Simulation summary

| compound | symmetry | system | theory | remark | cell volume per atom [Å³/atom] | expt. |
|---|---|---|---|---|---|---|
| Ta2Mo | I4/mmm, No. 139 | - | DFT (r2SCAN) | - | 17.1 | - |
| TlInS2-II | - | - | r²SCAN+rVV10 | - | 23.8 | volume = 23.39 Å³/atom (diffraction) |
| C14H16Cu2N8S4 | P-1, No. 2 | at 1 GPa | rVV10 | - | 10.3 | C14H16Cu2N8S4 (P-1) at ambient pressure: volume = 11.05 Å³/atom (100 K, diffraction) |
| Ca5Ru2N6 | C2/c, No. 15 | - | DFT (r2SCAN) | - | 15.2 | - |
| Mg2HgAs2 | P3m1, No. 156 | - | DFT (PBEsol) | - | 21.5 | - |
| MnFe8Pd2Ni | Pmm2, No. 25 | +1.2% uniaxial strain along [001] | DFT (PBEsol) | doubtful | 11.7 | - |
| Co3CuIn2 | P3m1 | at 4.5 GPa | PET-OMat-S (machine-learned potential) | - | 14.5 | - |
| Ru2Si3 | P21/c, No. 14 | - | DFT (r2SCAN) | - | 13.7 | Ru2Si3 (P-4c2): volume = 13.47 Å³/atom (diffraction) |